DFT results

[r2SCAN+rVV10] monoclinic antimony sulfide (P2_1/c): κ_lat along the a axis at 300 K from the phonon Boltzmann equation in r2SCAN = 1.89 W m⁻¹ K⁻¹, BTE-calculated b-direction phonon thermal conductivity κ_ph at 300 K in r2SCAN = 0.75 W m⁻¹ K⁻¹, lattice thermal conductivity κ_L in the c direction at 300 K from the phonon BTE with the r2SCAN functional = 2.98 W m⁻¹ K⁻¹, mean free path above which phonons carry half of the heat at 300 K (Boltzmann transport, r²SCAN) = 21.6 nm, Tr(κ_L)/3 of the isotopically pure material at 300 K (BTE, r2SCAN functional) = 1.93 W m⁻¹ K⁻¹, Γ_4ph/Γ_total of heat-carrying phonons at 300 K (r2SCAN, BTE) = 9.4 %; vs expt.: Sb2S3 (Pnma): thermal conductivity = 1.3 W/(m K) (300 K)
[DFT-r2SCAN] La2Pd6Sn (P-3m1): CIELAB lightness L* = 77, a* = 2, CIELAB b* = 2, CIELAB chroma C* = 3
[DFT-r2SCAN] hexagonal Ga3 Ge3 Sc10 (P-62m): number of interstitial electrons per formula unit = 0.11
[DFT-HSE06] orthorhombic Ca1 O4 Y2 (Cmcm), vanadium substitutional on Y, site fraction 1/8: a = 3.266 angstrom, cell parameter along the b axis = 10.84 angstrom, c-axis length = 10.77 angstrom, average distance from the dopant site to its 6 nearest neighbors = 2.122 angstrom, lattice volume change on a per-atom basis = -3.159 %
[DFT-r2SCAN] tetragonal Mg1 Ru2 Sn2 (P4/mbm): resistivity × MFP, worst axis = 22.0 ×10⁻¹⁶ Ω m²
[DFT-r2SCAN] ilmenite-type zinc metastannate: electron occupation of the 2p subshell per oxygen atom = 5.1, occupied O 2p band center relative to the valence band maximum = -2.32 eV
[DFT-r2SCAN] orthorhombic Au2 Ca1 Y3 (Pmc2_1) (remark: metallic, and in good metals electrons carry most of the heat): K/μ = 2.76, speed of sound (longitudinal) = 3.53 km s⁻¹, transverse speed of sound = 1.74 km s⁻¹, mean sound velocity v_m = 1.96 km s⁻¹, Debye temperature θ_D = 194 K, minimum lattice thermal conductivity = 0.43 W m⁻¹ K⁻¹
[DFT-r2SCAN] cubic Rh1 Sc1 Te1 (F-43m): min. optical phonon freq. at Γ (imag. as negative) = 168.5 cm-1
[r2SCAN+rVV10] tungsten mononitride (10-10) (P-6m2) on tellurium(10-10) (P3_121), coincidence cell 2: shortest interfacial contact distance = 2.79 angstrom, interface dipole potential = 0.677 eV
[PBEsol+D3(BJ)] MgGa2S2Te2 (C2): computed band-gap energy = 1.6 eV
[DFT-HSE06] monoclinic Dy2 Er1 Li3 S6 (C2/m) (remark: 4f levels left out): computed E_g (direct) = 3.39 eV
[DFT-r2SCAN] Mg2Rh3In (P4/mmm), Sn substituting for In, 1 in 4: substitutional energy = -0.4 eV
[r2SCAN+rVV10] FrIBr2 (R-3m): energy above the ground-state hull = 0.0 meV per atom, calculated density = 5.35 g/cm^3, DFT+SOC formation energy = -1.107 eV/atom
[DFT-r2SCAN] Y2In contact on AlGaN2(10-10): specific interfacial energy = -0.50 J m-2
[DFT-HSE06] orthorhombic S3 Sn1 Zr1 (Pnma), Sn antisite on the Zr site: E(0/-1) - E_VBM = 1.34 eV, E_CBM - E(0/-1) = 0.19 eV, E(-1/-2) - E_VBM = 1.36 eV, E_CBM - E(-1/-2) = 0.17 eV
[DFT-r2SCAN] VIr4Ga3 (I4/mmm): volume-specific absorption cross-section σ_abs/V of a small sphere in H₂O (400–700 nm) = 9.7 μm²/μm³, volume-specific absorption cross-section σ_abs/V of a small sphere in H₂O (700–1350 nm) = 3.3 μm²/μm³
[DFT-r2SCAN] rhombohedral O6 Sn1 Sr4 (R-3c), at a temperature of 600 K: median heat-carrier MFP = 9.9 nm, median heat-carrier speed = 2.8 km s⁻¹, median relaxation time of heat-carrying phonons = 2.9 ps
[r2SCAN+rVV10] hexagonal As1 Cs4 Rb2 Sb1 (P-6m2): average electron effective mass = 0.21 m₀
[r2SCAN+rVV10] hexagonal Ag1 Ba1 Sb1 (P-6m2): barium electric field gradient (V_zz) = -4.16 ×10²¹ V/m², asymmetry parameter of the electric field gradient at Ba = 0.00, unsigned quadrupole coupling constant (QCC) of Ba = 23.8 MHz, highest zero-field quadrupole resonance frequency of the Ba nuclei = 11.9 MHz, silver electric field gradient (V_zz) = 19.1 ×10²¹ V/m², asymmetry parameter of the electric field gradient at Ag = 0.00
[r2SCAN + SOC] ZnCr2TiO6 (R3): magnetization due to electron spin = 0.70 T
[DFT-r2SCAN] Sc3Zr3IrTe2 (P-62m): density of states at the Fermi level = 0.94 per eV per atom
[r2SCAN+U] ZnCo3O7 (R-3): m_e* (∥ ab) = 4.1 m₀, electron m* (∥ c) = 26 m₀
[r2SCAN+rVV10] non-crystalline C54N18O6Si22 (mass density 2.639 g cm⁻³) (remark: a learned potential made the glass): elastic modulus = 244 GPa, CN_avg = 3.26, average nearest-neighbor bond length = 1.622 angstrom, E_form = -0.204 eV/atom, P = -0.47 GPa
[DFT-r2SCAN] Sb2O(SO4)(TeO3) (P-1): distance between the nearest sulfur and oxygen atoms = 1.46 angstrom, distance between the nearest tellurium and oxygen atoms = 1.89 angstrom, distance between the nearest antimony and oxygen atoms = 1.96 angstrom